DFT results

beta-BiI (C2/m) was studied in HSE06, where its computed E_g equals 1.2 eV. Experimentally, BiI (C2/m) has a band gap of 0.14 eV (ARPES on cleaved).
beryllium carbide (Be2C) (Fm-3m) (+3% (001) biaxial strain, out-of-plane dimension fixed) was studied in HSE06@PBE, where its computed E_g equals 1.5 eV.
Within r2SCANh, strontium lutetium oxide (Sr4Lu6O13) (P2_1/m) is found to have a computed E_g of 4.2 eV.
Within r2SCAN+U, rubidium potassium vanadium fluoride (Rb2KVF6) (Fm-3m) is found to have a computed E_g of 1.8 eV.
rubidium silver bromide (RbAg3Br4) (Pm-3m) was studied in HSE06@PBE, where its computed E_g equals 2.1 eV.
Within r2SCAN, cesium scandium tin oxide (Cs2Sc2Sn3O10) (C2/m) is found to have a computed E_g of 2.5 eV.
intermetallic LaPt2Cu3 (P6/mmm) was studied in r2SCAN, where its computed E_g equals 0.0 eV.
Within HSE06, As1 Ba2 P5 (Cm) is found to have a computed E_g of 0.3 eV.